Calculations on Hf2ZrTiN4 in C2/m (+3% biaxial strain in the (100) plane) with r2SCAN yield a mean atomic volume of 11.7 A^3/atom.

With HSE06+D3, we obtain for ordered BeBr<sub>1.5</sub>I<sub>0.5</sub> in Cm, no. 8 a mean atomic volume of 31.2 A^3/atom.

Calculations on orthorhombic cesium lead tribromide in Pnma, no. 62 (-1.6% uniaxial strain parallel to [010]) with r2SCAN yield a mean atomic volume of 38.3 A^3/atom. When unstrained CsPbBr3 (Pnma) is measured, the volume is 39.66 Å³/atom (293 K, diffraction).

Calculations on 3R-indium monoselenide with HSE06+D3 yield a mean atomic volume of 30.1 A^3/atom.

Calculations on Hf<sub>2</sub>GaN in R3m, no. 160 (P = 10 GPa) with MACE-MPA-0 (machine-learned potential) yield a mean atomic volume of 14.6 A^3/atom.

Calculations on marcasite-type RuP2 in Pnnm with vdW-DF3-opt2 yield a mean atomic volume of 14.6 A^3/atom. As measured, RuP2 (Pnnm) has a volume of 14.42 Å³/atom (diffraction).

Calculations on BaSrCaMgCd<sub>2</sub>Sb<sub>2</sub>As<sub>2</sub> in Cm, no. 8 ((2,2) superlattice) with PBEsol yield a mean atomic volume of 27.9 A^3/atom.

With HSEsol, we obtain for Sr7PtGa16Te16Se16 in P2 a mean atomic volume of 29.0 A^3/atom.